DFT results

Ir₂N [Fm3̄m] / MACE-MPA-0 (machine-learned potential) / lowest optical-branch frequency at the BZ center (negative for an imaginary mode) -431.3 cm⁻¹
ordered PtGe₀.₅Si₀.₅ [P4/mmm] / PET-OMat-S (machine-learned potential) / lowest optical-branch frequency at the BZ center (negative for an imaginary mode) -40.87 cm⁻¹
AlGaInP₃ [P3m1], +2.4% uniaxial strain along [0001] / PBEsol / lowest optical-branch frequency at the BZ center (negative for an imaginary mode) 60.21 cm⁻¹ / orientation-averaged phonon thermal conductivity at 300 K 31.56 W m-1 K-1 / phonon thermal conductivity κ_ph in the plane normal to c at 300 K 36.05 W m-1 K-1 / phonon thermal conductivity along the c-axis at 300 K 22.59 W m-1 K-1 / average lattice thermal conductivity of the isotopically pure crystal at 300 K 32.11 W m-1 K-1
stishovite (silicon(IV) oxide) [P4₂/mnm], +1% uniaxial strain along [110] / PBEsol / lowest optical-branch frequency at the BZ center (negative for an imaginary mode) 218.1 cm⁻¹ / orientation-averaged phonon thermal conductivity at 300 K 71.68 W m-1 K-1 / phonon thermal conductivity κ_ph in the plane normal to c at 300 K 54.31 W m-1 K-1 / phonon thermal conductivity along the c-axis at 300 K 106.4 W m-1 K-1 / average lattice thermal conductivity of the isotopically pure crystal at 300 K 73.05 W m-1 K-1 [measured: unstrained SiO2 (P42/mnm): thermal conductivity = 80 W/(m K) (single crystal, 295 K, time-domain thermoreflectance)]
zinc monoxide, +1.5% uniaxial strain along [0001] / Tersoff (force field) / lowest optical-branch frequency at the BZ center (negative for an imaginary mode) 64.51 cm⁻¹
ordered Ge₀.₅Si₀.₅S₂ [I4̄], +3% uniaxial strain along [001] / PBE / lowest optical-branch frequency at the BZ center (negative for an imaginary mode) 99.20 cm⁻¹
HfSiC₂ [P3m1] / PBE / lowest optical-branch frequency at the BZ center (negative for an imaginary mode) 164.3 cm⁻¹
ZnK₄P₂ [R3̄m] / PBEsol / lowest optical-branch frequency at the BZ center (negative for an imaginary mode) 52.11 cm⁻¹ / orientation-averaged phonon thermal conductivity at 300 K 1.275 W m-1 K-1 / phonon thermal conductivity κ_ph in the plane normal to c at 300 K 1.371 W m-1 K-1 / phonon thermal conductivity along the c-axis at 300 K 1.082 W m-1 K-1 / average lattice thermal conductivity of the isotopically pure crystal at 300 K 1.281 W m-1 K-1
Ir3Rh [P-6m2] / PBEsol / lowest optical-branch frequency at the BZ center (negative for an imaginary mode) 89.21 cm⁻¹
hexagonal close-packed lutecium / PET-OMAD-S (machine-learned potential) / lowest optical-branch frequency at the BZ center (negative for an imaginary mode) 65.48 cm⁻¹
niobium monophosphide [I4₁md], -3% uniaxial strain along [110] / WC / lowest optical-branch frequency at the BZ center (negative for an imaginary mode) 185.8 cm⁻¹
HgMnS₂ [P3m1] / MACE-MPA-0 (machine-learned potential) (remark: not the ground state) / lowest optical-branch frequency at the BZ center (negative for an imaginary mode) 43.79 cm⁻¹
Zr2TaHfN4 [P-6m2] / r2SCAN / lowest optical-branch frequency at the BZ center (negative for an imaginary mode) 85.86 cm⁻¹
2H-SnS2 [P-3m1], +1% biaxial strain in the (0001) plane, other dimensions held / PBE+D3(BJ) / lowest optical-branch frequency at the BZ center (negative for an imaginary mode) 196.8 cm⁻¹
Al₂Ga₂N₃Sb [Pm] / PET-OMAD-S (machine-learned potential) / lowest optical-branch frequency at the BZ center (negative for an imaginary mode) 78.46 cm⁻¹
alpha2-trititanium aluminide / PBEsol / lowest optical-branch frequency at the BZ center (negative for an imaginary mode) 142.1 cm⁻¹